compound & symmetry & system & method & remark & result & experimental value \\
\hline
CsRbK2Au2Sb2 & Pm & - & DFT (PBEsol) & - & Hill-averaged shear modulus GH 6.61 GPa; Hill Young's modulus EH 17.54 GPa; highest Γ-point phonon frequency of the simulation cell 179.8 cm^-1; ΔH_mix relative to RbKAuSb (Ama2) and CsKAuSb (Ama2) 0.869 meV atom⁻¹; polycrystalline Poisson's ratio ν (Hill average) 0.327; longitudinal sound speed in the polycrystalline material 2.177 km s⁻¹ & - \\
GaO6Sr2W (100) surface & P21/c & half a layer of Ga termination above O, from the bulk band edges & r2SCAN+U & - & surface electron affinity (EA) 2.54 eV & - \\
BaFe2O4 & Cmc21 & - & r2SCAN+U & - & formation energy from the elements -2.17 eV/atom & - \\
OTiZr3 & Pm-3m & - & DFT (PBEsol) & - & formation energy from the elements -1.16 eV/atom & - \\
In3Te4 & R-3m & - & r2SCAN+rVV10 & - & (s11 + s12) at T = 0 K 11.5 1/TPa; elastic compliance S13 at 0 K -5.62 1/TPa; elastic compliance S33 at 0 K 32.9 1/TPa & - \\
Ag2LaLiP2 & P-3m1 & - & DFT (PBEsol) & - & formation energy from the elements -0.75 eV/atom & - \\
CuNb2Rh9 & P4/mmm & - & DFT (r2SCAN) & - & N_4d(EF) of Nb in states/(eV·Nb atom) 0.54; N_4d(EF) of Rh in states/(eV·Rh atom) 0.84; N_3d(EF) of Cu in states/(eV·Cu atom) 0.43 & - \\
MnPt3Te8 & R-3m & - & r2SCAN+rVV10 & - & average Bader charge of Mn 0.85 e; average Bader charge of Pt -0.41 e; average Bader charge of Te 0.05 e & - \\
Ti3Pd5 deposited on ZnSe(001) & - & - & DFT (r2SCAN) & - & interface energy 0.48 J/m^2 & - \\
AgCu2Zr & Fm-3m & - & DFT (r2SCAN) & metallic, and in good metals electrons carry most of the heat & K/μ 3.39; longitudinal speed of sound 4.67 km s⁻¹; transverse wave speed cT 2.15 km s⁻¹; Debye-averaged speed of sound 2.42 km s⁻¹; ΘD 289 K; minimum lattice thermal conductivity 0.80 W/m·K & - \\
BiNbO4 & Cmc21 & - & B3LYP & - & theoretical minimum vertical band gap 4.390 eV & BiNbO4 (P-1): optical gap = 3.36 eV (at an unstated temperature, by diffuse reflectance, on a polycrystal) \\
Cu4MgPd6Zn & P-3m1 & 1/1 SL & hybrid DFT (HSE06) & - & D(E) averaged from about 0.4 eV below to about 0.4 eV above EF 0.151 states/eV per atom & - \\